Computed values

Formula & Symmetry & Case & Functional & Remark & Result & experimental value \\
\hline
InAsP (P content 37.5%)–InGaAs (In content 81.25%) heterointerface on InAs(001) & - & - & HSE06 + SOC & - & conduction band discontinuity ΔEc (positive if higher in In0.8125Ga0.1875As) -0.151 eV; valence band discontinuity ΔEv (positive if higher in InAs0.625P0.375) -0.144 eV; theoretical band gap Eg of InAs0.625P0.375 0.558 eV; theoretical band gap Eg of In0.8125Ga0.1875As 0.262 eV & - \\
monoclinic CdSO4·H2O & P2_1/c & C dopant on an O site, 4e (0.11, 0.74, 0.61) & r2SCAN with HSE06 band edges & - & ZPL (e⁻ capture at q = +1) 2.87 eV; Franck–Condon shift for electron capture at charge +1 1.25 eV; average vibrational quantum for electron capture by a centre of charge +1 104 meV; classical barrier for nonradiative electron capture in the +1 charge state 0.53 eV; peak photon energy emitted if electron capture by the +1 charge state is radiative 1.63 eV; emission bandwidth at 300 K for electron capture by a center of charge +1 0.86 eV & - \\
tetragonal Al4Fe3Mn2 & I4/mmm & - & r²SCAN & - & formation energy per atom -0.22 eV/atom & - \\
W2CrAl & Immm & - & r²SCAN & - & reflectivity (450 nm) 56 %; reflectivity (550 nm) 56 %; reflectivity (633 nm) 56 %; reflectivity (650 nm) 56 % & - \\
trigonal CdS & P3_121 & - & GGA-PBEsol & doubtful & volume 22.0 Å³/atom & CdS (F-43m): volume = 24.81 Å³/atom (diffraction) \\
triclinic KC6O3NH2Cl2 & P-1 & (001) surface, Cl termination above H, from the bulk band edges & r2SCAN+rVV10 & - & surface ionization potential (IP) 5.58 eV & - \\
monoclinic Ca4PCl5 & C2/m & - & HSE & - & theoretical minimum direct band gap 2.81 eV; theoretical electronic band gap Eg with SOC included 2.78 eV & - \\
rhombohedral ThHTeI & R3m & 300 K & r2SCAN+rVV10 & - & cubic force at classical thermal amplitudes (% of harmonic) 17; four-phonon percentage of the total scattering rate of heat-carrying phonons 6; coherences' conductivity κC as a percentage of total lattice thermal conductivity 0.00 & - \\
tetragonal ZnCa4Ba & P4/mmm & - & r2SCAN+SOC & - & theoretical electronic band gap 0.00 eV & - \\
Ca4DyO(BO3)3 & Cm & - & r2SCAN shifted to the HSE06 gap & - & refractive index extrapolated to infinite wavelength 1.71; electronic part of the relative permittivity (εel) 2.93; real part of the complex refractive index at 589 nm 1.73; double refraction at long wavelengths 0.030; Δn(589 nm) 0.031; Abbe coefficient 59 & - \\
trigonal BiPdBaO6 & P312 & same cell size and shape as BaPdSbO6 & GGA-PBEsol & - & electronic density of states near the Fermi level (within about 0.2 eV) 0.951 states/eV per atom & - \\
monoclinic WBaF7 & P2_1/c & - & r2SCAN+U & - & theoretical minimum direct band gap 2.19 eV; theoretical electronic band gap Eg with SOC included 2.15 eV & - \\